Calculated properties

Q: What does r²SCAN+U+rVV10 give for V(O2)F3 (space group Cmcm, orthorhombic)?
A: The calculated smallest direct band-gap energy Eg,dir is 2.00 eV.

Task: estimate the DFT-HSE06 result for Ag2IrCl6 (space group R-3).
Answer: calculated smallest direct band-gap energy Eg,dir 0.27 eV

Task: estimate the r²SCAN+U+rVV10 result for K2AgVCl6 (space group C2/m, monoclinic).
Answer: calculated smallest direct band-gap energy Eg,dir 1.28 eV

Q: What does DFT-HSE06 give for Bi4As2S3 (space group P-3m1)?
A: The calculated smallest direct band-gap energy Eg,dir is 0.99 eV and the calculated band gap in the presence of spin-orbit coupling is 0.07 eV.

Task: estimate the DFT-HSE06 result for K2PbI2F2 (space group I4/mmm, tetragonal).
Answer: calculated smallest direct band-gap energy Eg,dir 3.90 eV, calculated band gap in the presence of spin-orbit coupling 3.03 eV and calculated min. direct gap (incl. SOC) 3.03 eV

Q: What does DFT-HSE06 give for C6H12MgO14P2 (space group P-1)?
A: The calculated smallest direct band-gap energy Eg,dir is 4.72 eV and the calculated band gap in the presence of spin-orbit coupling is 4.72 eV.

Task: estimate the GW (G0W0@r²SCAN) result for HgCd2Te3 (space group Cc, monoclinic).
Answer: calculated smallest direct band-gap energy Eg,dir 1.05 eV, quasiparticle renormalization factor Z at the VBM 0.73, quasiparticle weight at the conduction band minimum 0.75, calculated band gap in the presence of spin-orbit coupling 0.79 eV and calculated min. direct gap (incl. SOC) 0.79 eV

Task: estimate the DFT-HSE06 result for full-Heusler Fe2NbAl (space group Fm-3m, cubic).
Answer: calculated smallest direct band-gap energy Eg,dir 1.18 eV and calculated band gap in the presence of spin-orbit coupling 1.13 eV

Task: estimate the DFT-HSE06 result for Ba5OS4 (space group I4, tetragonal).
Answer: calculated smallest direct band-gap energy Eg,dir 3.32 eV, crystal density 4.48 g/cc and energy above the lowest-energy combination of other phases 57 meV atom⁻¹

Task: estimate the DFT-HSE06 result for Ge4Te3Se (space group R3m, rhombohedral).
Answer: calculated smallest direct band-gap energy Eg,dir 0.48 eV

Task: estimate the DFT-r2SCAN result for Ba3Cu2Sc2O5S2 (space group I4/mmm, tetragonal).
Answer: calculated smallest direct band-gap energy Eg,dir 2.02 eV
Measurements on it find a band gap of 3.27 eV (powder, diffuse reflectance).

Task: estimate the DFT-HSE06 result for Rb3AcNp2Te6 (space group C2/m).
Answer: calculated smallest direct band-gap energy Eg,dir 2.11 eV

Q: What does revPBE give for orthorhombic BWO (space group Pca21, orthorhombic)?
A: The calculated smallest direct band-gap energy Eg,dir is 2.70 eV.

Q: What does DFT-HSE06 give for CrWMoO6 (space group P-31c)?
A: The calculated smallest direct band-gap energy Eg,dir is 2.01 eV.

Task: estimate the DFT-HSE06 result for RbK2CrH6 (space group Fm-3m, cubic).
Answer: calculated smallest direct band-gap energy Eg,dir 4.77 eV

Task: estimate the DFT-HSE06 result for C10H22Br2N2 (space group C2/c, monoclinic).
Answer: calculated smallest direct band-gap energy Eg,dir 6.30 eV and calculated band gap in the presence of spin-orbit coupling 6.16 eV

Task: estimate the r²SCAN+rVV10 result for Ge2TeS6 (space group P1, triclinic).
Answer: calculated smallest direct band-gap energy Eg,dir 2.13 eV

Task: estimate the DFT-HSE06 result for SrPbMn2Cl8 (space group I-4m2, tetragonal).
Answer: calculated smallest direct band-gap energy Eg,dir 4.74 eV and calculated band gap in the presence of spin-orbit coupling 3.88 eV

Task: estimate the r²SCAN+rVV10 result for Rb3Na2I3Cl2 (space group I4/mmm, tetragonal).
Answer: calculated smallest direct band-gap energy Eg,dir 4.24 eV and calculated band gap in the presence of spin-orbit coupling 3.93 eV

Task: estimate the DFT-HSE06 result for Li2MnSnCl6 (space group R3, rhombohedral).
Answer: calculated smallest direct band-gap energy Eg,dir 4.38 eV and calculated band gap in the presence of spin-orbit coupling 4.17 eV

Q: What does r²SCAN+rVV10 give for C11H20N2O3 (space group P1, triclinic)?
A: The calculated smallest direct band-gap energy Eg,dir is 5.26 eV.

Q: What does DFT-HSE06 give for Cu4O(PO4)2 (space group P-1, triclinic)?
A: The calculated smallest direct band-gap energy Eg,dir is 3.84 eV.

Q: What does DFT-HSE06 give for Tutton salt Rb2Cu(SO4)2·6H2O?
A: The calculated smallest direct band-gap energy Eg,dir is 4.54 eV.

Q: What does DFT-HSE06 give for BaIn2CrF8 (space group P-1, triclinic)?
A: The calculated smallest direct band-gap energy Eg,dir is 3.67 eV.